First-principles data

According to rVV10, B19 TiAu martensite ((001) plane strained biaxially by +1.5%, remaining dimensions unchanged) has a DOS within ~0.2 eV of EF of 0.975 states/eV per atom, an average Fermi velocity of 2.859 10⁵ m/s, an electron spin polarization in an energy window around EF of 21.55 %, a largest local magnetic moment (spin contribution) of 0.706 μB, a strain energy per atom of 6.216 meV atom⁻¹ and a half-trace of the in-plane stress tensor (compression negative) of 3.959 GPa. Measurements on TiAu (Pmma) find an ordered moment of 0.15 μB (for Ti, at 2 K, by neutron diffraction, on a polycrystal).
At the HSE12s level, Ti3Pd5 (#123) (under biaxial strain of -1.6% in the (110) plane) (remark: doubtful: the k-mesh, or the interpolation on it, may be too coarse) shows a DOS within ~0.2 eV of EF of 0.413 states/eV per atom.
At the PBEsol level, Sr2CuIn3 (#8) (keeping the Sr2AuIn3 lattice) shows a DOS within ~0.2 eV of EF of 0.544 states/eV per atom, an intraband plasma frequency ωp (isotropic average) of 3.328 eV and a ⟨ρλ⟩ (orientational average) of 22.07 10⁻¹⁶ Ω m².
According to BEEF-vdW, the (10-11) surface plane of Fe2CoNi2 (#166) (slab thickness = 8.6 Å) has a DOS within ~0.2 eV of EF of 1.010 states/eV per atom, an electron spin polarization in an energy window around EF of -69.48 % and a largest local magnetic moment (spin contribution) of 2.870 μB.
At the SG4 level, Y2NiGa (#123) (keeping the Sc2NiGa lattice) shows a DOS within ~0.2 eV of EF of 0.512 states/eV per atom and an average Fermi velocity of 4.266 10⁵ m/s.
At the rev-vdW-DF2 level, ReF6 (#148) (pressurized to 4 GPa) shows a DOS within ~0.2 eV of EF of 0.936 states/eV per atom, an electron spin polarization in an energy window around EF of 99.70 % and a largest local magnetic moment (spin contribution) of 0.781 μB.
According to BEEF-vdW, the (10-11) surface plane of RuIr2Co2 (#166) (slab thickness = 9.1 Å) has a DOS within ~0.2 eV of EF of 1.538 states/eV per atom, an electron spin polarization in an energy window around EF of -19.43 % and a largest local magnetic moment (spin contribution) of 1.798 μB.
At the r2SCAN level, NiFe3O6 (Cmmm) (remark: not the ground state) shows a DOS within ~0.2 eV of EF of 0.287 states/eV per atom.